Simulation summary

HSE06 predicts that Sr2CeSnO6 (space group P4/mmm, #123) (at 9 GPa) has a theoretical smallest direct gap of 4.731 eV.

r2SCAN predicts that RaTiO3 (space group Cmcm, #63) has a r2SCAN high-frequency relative permittivity of 3.48.

r2SCAN predicts that Mg2Rh (space group P4/mmm, #123) has a ΔHf of -0.35 eV per atom.

r2SCAN gives Cr2ReOsB2 (space group Fmm2, #42) a maximum local magnetic moment of 2.07 μ_B, a Js of 0.00 T, an abs(P(EF)) of 0.0 % and a ferromagnetic stabilization energy relative to the lowest competing magnetic order of -169 meV per magnetic atom.

PBEsol gives SrCuSi (space group P63/mmc, #194) an e-ph-limited resistivity at 300 K, minimised over current direction of 16.05 μΩ cm, an electrical resistivity anisotropy ratio (max/min) of 20.40, a ρph(77 K) from Ziman's resistivity formula of 3.59 μΩ cm, a temperature coefficient of the phonon-limited resistivity at 300 K of 0.37 % per K, a Drude scattering time τ at 300 K of 8.9 fs and a ħω_p (PBEsol) of 4.84 eV.

r2SCAN gives Li7N2F (space group R3m, #160) a crystal density of 1.72 g/cc, an energy relative to competing phases of 74 meV/atom and a cohesive energy of 3.07 eV per atom.

r2SCAN gives ordered W0.5Mo0.5B (space group Amm2, #38) a ΔHf of -0.45 eV per atom.

rVV10 gives HfVN2 (space group R3m, #160) a density of electronic states g(E) within roughly 0.2 eV on either side of the Fermi level of 0.581 states/eV per atom, a mean carrier speed at the Fermi energy of 2.500 10⁵ m/s and a spin polarisation near the Fermi level of 44.29 %.

PBE predicts that rosiaite-type CaSb2O6 has a theoretical smallest valence-to-conduction band separation at the same k-point of 3.04 eV.

r2SCAN predicts that Cs2UO4 (space group I4/mmm, #139) has a crystal density of 6.50 g/cc, an energy relative to competing phases of -107 meV/atom and a cohesive energy of 5.44 eV per atom. When Cs2UO4 (I4/mmm) is measured, the density is 6.59 g/cm³ (ceramic, 298 K, theoretical density from X-ray lattice parameters, spark plasma sintered sample, powder XRD).

r2SCAN+rVV10 gives Cs2PdSb2 (space group Cmcm, #63) a crystal density of 5.32 g/cc, an energy relative to competing phases of -40 meV/atom and a cohesive energy of 2.94 eV per atom.

HSE06@PBE predicts that LaSO (space group Cmce, #64) has a theoretical bandgap of 2.55 eV. Experiment gives it a band gap of 2.56 eV (powder, diffuse reflectance).